Calculated properties

When Ag3Pd/Ag(111), 40 °C is calculated with RPBE, the d-band center is -3.73 eV, the energy of the most favorable exchange with the second layer is -0.19 eV and the CO adsorption energy E_ads is -0.948 eV. We ran r2SCAN+U on Ni2Ag3F7 in Imm2 and found that its total magnetic moment per atom is 0.00 Bohr magnetons per atom. We ran DFT (PBE) on CrV2N3 in R-3m (no spin) and found that its density is 6.43 g/cm^3, its cohesive energy is 6.03 eV/atom and its electronic density of states at the Fermi level N(E_F) is 0.36 per eV per atom. When cristobalite-type BAsO4 in I-4 (under 3 GPa) is calculated with PBE0@PBE, the theoretical bandgap energy is 7.63 eV. We ran revPBE+D3 on cubic BaCl2 in Fm-3m and found that its cell volume per atom is 34.1 A^3/atom. In the lab, it shows a volume of 32.95 Å³/atom (diffraction). We ran DFT-LDA on rocksalt CaS and found that its cell volume per atom is 21.5 A^3/atom. Experimentally, it has a volume of 23.03 Å³/atom (diffraction). We ran PET-MAD-S 1.6 (machine-learned potential) on a 2D sheet of SnGeSb4Se8 in C2/m (1-layer slab) (remark: doubtful: it includes the strain energy of another functional's geometry) and found that its cleavage energy E_cl is 0.08 J m⁻². When GaNaK2As2 in Ibam is calculated with hybrid DFT (HSE06), the theoretical minimum direct energy gap is 1.61 eV. When ferroelectric NbLiO3 in R3c is calculated with DFT (PBE) (remark: doubtful), the electron band mass is 1.24 m_e. When BiCs3 in Fm-3m is calculated with PBE+D3 (remark: doubtful: the gap is so narrow that the bands may be inverted), the electron band mass is 0.11 m_e. When Rh2Tc in P6_3/mmc is calculated with DFT (r2SCAN), the total magnetic moment per atom is 0.00 Bohr magnetons per atom. We ran DFT (r2SCAN) on CsKTeI4 in P-1 and found that its energy above the convex hull of competing phases is 51 meV per atom.